Cs2Ag2TiTe4 in C222 by PBE => formation energy -0.75 eV per atom
TlGeIBr2 in Cm by r²SCAN+rVV10 => density-of-states mass of the electrons 0.58 mₑ, electron mass in the lightest direction 0.07 mₑ, electron mass in the heaviest direction 1.09 mₑ, electrons' distance to the next band at their edge 0.40 eV, density-of-states mass of the holes 0.13 mₑ, hole mass in the lightest direction 0.09 mₑ
fluorite-type titanium(II) hydride, -4.5% equibiaxial strain in (001) by PBE => volume 7.0 Å³ per atom [measured: unstrained TiH2 (Fm-3m): volume = 7.25 Å³/atom (diffraction)]
Ta2Ni9Zn in P4/mmm by r2SCAN => density 11.34 g/cm³, energy above competing phases 8 meV/atom, cohesive energy 5.22 eV/atom, states at Fermi level 0.10 per eV per atom
GeSb3AsTe4 in P3m1 by r²SCAN+D4 => net magnetic moment 0.00 μB per atom
zinc-blende cadmium(II) telluride, -1% equibiaxial strain in (110) by AM05+SOC => mean electron effective mass 0.05 electron masses [measured: unstrained CdTe (F-43m): electron mass = 0.096 m_e (298 K, density-of-states)]
TaMo3S6Se2 in Pm, +1% biaxial strain in the (001) plane by PBE+D3(BJ) => volume 18.6 Å³ per atom
Ca2PdH4 in I4/mmm by r²SCAN+rVV10 => volume 12.2 Å³ per atom
Li3Cu2In5O10 in R-3m by r2SCAN => electronic permittivity by r2SCAN 4.34
Sr5P2Cl4 in P2/m by r2SCAN => density 2.99 g/cm³, cohesive energy 4.06 eV/atom
ErTa4C5 in R-3m by anisotropic Eliashberg theory in r²SCAN => superconducting temperature by anisotropic Eliashberg theory in r2SCAN 10.0 K
Cu2InGaO4 in P-3m1, +2.4% (0001) biaxial strain, out-of-plane dimension fixed by PBE => energy relative to the unstrained cell 10.81 meV/atom, mean in-plane stress, positive in tension 5.352 GPa
cadmium germanium nitride in R3m by LDA => density of states within about 0.2 eV of the Fermi level 0.137 states/eV per atom
HfSn2S6 in C2/m, atomically thin sheet, 1L by PET-OMAD-S+D3(BJ) (machine-learned potential) => cleavage energy 0.52 J/m²
Lu3SiC in Pm-3m by r2SCAN => density 9.45 g/cm³, cohesive energy 5.66 eV/atom, states at Fermi level 0.39 per eV per atom
rock-salt potassium fluoride, -1% equibiaxial strain in (001) by PBEsol => energy relative to the unstrained cell 1.358 meV/atom, mean in-plane stress, positive in tension -0.869 GPa
LuSCl in Pmmn by r²SCAN+rVV10 => formation energy -2.47 eV per atom
Sr3Pt2Bi2I in P63/mmc by r²SCAN+rVV10, from the Fermi surface => mean plasma frequency 2.73 eV
TlAuZrTe3 in Cmc21 by r2SCAN => electronic permittivity 14.30, lowest optical vibration 19 cm⁻¹, highest vibration at Γ, with the longitudinal shift 209 cm⁻¹, mean Born charge of Tl 2.54 e, largest principal refractive index 4.08
GdNi4B4 in P42/n by r2SCAN => formation energy -0.43 eV per atom
epsilon-FeSi in P213 by PBEsol => lattice constant a 4.406 Å, density 6.518 g/cm³, mean distance to the nearest neighbour 2.260 Å [measured: a = 4.483 Å (B20), density = 6.1 g/cm³ (300 K)]
RuOs3AlSi3 in R3 by r2SCAN => net magnetic moment 0.00 μB per atom
LiMn8Ge3 in Cmcm by r2SCAN => largest atomic moment 3.66 μB, magnetisation 0.92 T, size of the spin polarisation at Fermi level 27 %
CaZn5 in P6/mmm by PBEsol => resistivity at 300 K 12.0 μΩ cm